First-principles data

We ran MACE-MPA-0 (machine-learned potential) on IrB2 in Pmmn, no. 59 (remark: doubtful: it relaxed to a cell whose proportions differ from the given one's by over 8%; without LO-TO splitting) and found that its top optical phonon is 805 cm⁻¹.
When CrWO5 in P4/n, no. 85 is calculated with r²SCAN+U (remark: without LO-TO splitting), the top optical phonon is 962 cm⁻¹.
When YbCu2 in Imma, no. 74 is calculated with r2SCAN (remark: without LO-TO splitting), the top optical phonon is 196 cm⁻¹.
When L21 FeCo2Ga (uniaxially strained by +1.5% along [111], zero transverse strain) is calculated with r2SCAN (remark: without LO-TO splitting), the top optical phonon is 265 cm⁻¹.
We ran PBEsol on Mo4AlSn in I422, no. 97 (remark: without LO-TO splitting) and found that its top optical phonon is 452 cm⁻¹.
When BeO in P6_3/m, no. 176 is calculated with r2SCAN (remark: without LO-TO splitting), the top optical phonon is 1067 cm⁻¹. Experimentally, BeO (bromellite, P63mc) has a highest zone-centre phonon of 1097 cm⁻¹ (Raman).
We ran PBEsol on Cs2BaCaZnSe4 in Cm, no. 8 (+3% equibiaxial strain in (010)) (remark: without LO-TO splitting) and found that its top optical phonon is 252 cm⁻¹.
When CuBS2 in I-42d is calculated with r2SCAN (remark: without LO-TO splitting), the top optical phonon is 653 cm⁻¹.
When zincblende GaSb in F-43m, no. 216 (under 1.5 GPa pressure) is calculated with r2SCAN (remark: without LO-TO splitting), the top optical phonon is 232 cm⁻¹. As measured, GaSb (F-43m) has a highest zone-centre phonon of 226 cm⁻¹ (by Raman scattering, on a bulk sample).
We ran r2SCAN on Cu3Au-type CrPt3 (remark: without LO-TO splitting) and found that its top optical phonon is 210 cm⁻¹.
When MnV2O6 in C2/c, no. 15 is calculated with r²SCAN+U (remark: without LO-TO splitting), the top optical phonon is 949 cm⁻¹.
When Rb3K2PuO6 in C2/m, no. 12 is calculated with r2SCAN (remark: has imaginary modes; without LO-TO splitting), the top optical phonon is 645 cm⁻¹.
When ScBr2I in C2/m, no. 12 (lattice fixed to that of TlBr2I) is calculated with r²SCAN+rVV10 (remark: without LO-TO splitting), the top optical phonon is 166 cm⁻¹.
We ran PBEsol on RbScC2O6 in R-3, no. 148 (remark: without LO-TO splitting) and found that its top optical phonon is 1406 cm⁻¹.
We ran r2SCAN on Al5P3As2 in I-4m2, no. 119 (remark: without LO-TO splitting) and found that its top optical phonon is 470 cm⁻¹.
We ran optB88-vdW on Ru2Si in Fm-3m, no. 225 (remark: without LO-TO splitting) and found that its top optical phonon is 378 cm⁻¹.